DFT results

According to r2SCAN meta-GGA, MnNi4Pt (space group F-43m) has a magnetic moment of 1.1 μB/atom.

According to r2SCAN+rVV10, Bi6O12W (space group R-3) has a thermal expansion at 300 K (a) of 6.2 ppm/K, a thermal expansion at 300 K (b) of 6.2 ppm/K and a thermal expansion at 300 K (c) of 13.1 ppm/K.

As measured, FeSi2 (P4/mmm) has a volume of 12.47 Å³/atom (diffraction). According to r2SCAN meta-GGA, FeSi2 (space group Fm-3m) has a volume of 13 Å³/atom.

According to r2SCAN+U and HSE06, ZnNi2WO6 (space group R3) has a static dielectric constant of 19.

According to r2SCAN meta-GGA, FeLaSi3 (space group I4mm) (uniaxial strain ∥ [110]: -4.5%, transverse dimensions constant) (remark: doubtful) has an energy relative to the unstrained cell of 25.26 meV/atom.

According to r2SCAN shifted to the HSE06 gap, Cs2EuF6K (space group Fm-3m) has a refractive index at long wavelengths of 1.42, an electronic permittivity of 2.01, a refractive index at 589 nm of 1.42, a Abbe number of 120, an onset of direct absorption at 1 per μm of 5.34 eV and a theoretical onset above band gap of 0.03 eV.

At the r2SCAN meta-GGA level, Ca2H2Mg5O24Si8 (space group C2/m) (remark: without LO-TO splitting) shows a highest zone-center phonon of 3839 cm-1.

According to r2SCAN meta-GGA, ScHf2Sn (space group Cmcm) has an absorption of a small sphere in water (400 to 700 nm) of 16 μm²/μm³ and an absorption of a small sphere in water (700 to 1350 nm) of 4.5 μm²/μm³.

At the WC level, ordered In0.5Ga0.5P0.5Sb0.5 (space group P3m1) shows a lowest optical phonon at the zone centre (negative if imaginary) of 42.56 cm⁻¹.

At the r2SCAN meta-GGA level, NaPdSe3U (space group Cmcm) shows a sizes of spin moments (with spin-orbit coupling, U) of 1.48 μB.

According to r2SCAN meta-GGA, Ga2LuPd (space group Cmcm) has a formation energy of -0.8 eV/atom.

According to HSE06 hybrid DFT, Sr2HgF8 (space group Immm) has a theoretical least direct gap of 0.88 eV, a theoretical band gap with spin-orbit coupling of 0.95 eV and a theoretical least direct gap with spin-orbit coupling of 1.00 eV.

According to r2SCAN meta-GGA, BaTi2O5 (space group C2/m) has a nearest neighbours (Ti–O) of 1.72 Å and a nearest neighbours (Ba–O) of 2.70 Å.

According to r2SCAN+SOC, Au4InSc (space group Cmmm) has a theoretical band gap of 0.0 eV.

At the r2SCAN meta-GGA level, gamma-H2Mg shows a mean Bader basin volume (Mg) of 5.8 Å³ and a mean Bader basin volume (H) of 11.9 Å³.

At the r2SCAN+rVV10 level, K2Se4TlV (space group I-42m) shows an electrons per atom (filled shells, K 3p) of 6.0, a band centre from the valence band top (filled shells, K 3p) of -13.28 eV, an electrons per atom (filled shells, Tl 6s) of 1.8, a band centre from the valence band top (filled shells, Tl 6s) of -4.07 eV, an electrons per atom (filled shells, Tl 6p) of 1.1 and an electrons per atom (filled shells, V 3d) of 3.7.

At the r2SCAN meta-GGA level, NaCuZrS3 (space group Cmcm) shows an elastic constant (C44) of 1.4 GPa, an elastic constant (C55) of 38.0 GPa and an elastic constant (C66) of 19.0 GPa.

According to r2SCAN meta-GGA, O24PSi5YZr5 (space group C222) has a hole mass (along b) of 2.2 m_e and a hole mass (along a) of 8.4 m_e.

When unstrained InSb (F-43m) is measured, the thermal conductivity is 16 W/(m K) (300 K, lattice part), the thermal conductivity is 15.5 W/(m K) (lattice part) and the thermal conductivity is 0.17 W/(cm K) (273 K). At the r2SCAN meta-GGA level, wurtzite InSb ((0001)-plane biaxial strain: -1.5%) shows a lowest optical phonon at the zone centre (negative if imaginary) of 30.13 cm⁻¹, a mean lattice thermal conductivity at 300 K of 13.16 W/(m K), a lattice thermal conductivity across the c axis at 300 K of 12.95 W/(m K), a lattice thermal conductivity along the c axis at 300 K of 13.58 W/(m K) and a mean lattice thermal conductivity at 300 K with a single isotope of each element of 13.22 W/(m K).

According to r2SCAN meta-GGA, LaRh3Sb (space group Imma) has a permittivity at 633 nm (ε1) of -4.0 and a permittivity at 633 nm (ε2) of 23.

According to r2SCAN+rVV10 with HSE06 band edges, the 2D heterostructure MoSeTe/ZrSeS (remark: unreliable, as it has next to no gap) has an electron barrier from the lower sheet into the upper of 1.32 eV.

According to HSE06 hybrid DFT, Al_{i} in a-Hf33.33O66.67 (at.%) (averaged over sites) (remark: this method missed its lab check; a learned potential made the glass) has a vertical level above valence band (charge +1 to +2) of 2.42 eV and a vertical level below conduction band (charge +1 to +2) of 3.18 eV.

According to r2SCAN meta-GGA, CrInNi6 (space group P4/mmm) has an electrons per atom (filled shells, In 5p) of 2.5 and a band centre from the Fermi level (filled shells, In 5p) of -4.14 eV.

At the r2SCAN+U level, BaF2MnO4P (space group P2_1/c) (T = 300 K) shows a lattice thermal conductivity (a) of 1.9 W/(m K), a lattice thermal conductivity (b) of 0.90 W/(m K) and a lattice thermal conductivity (c) of 1.7 W/(m K).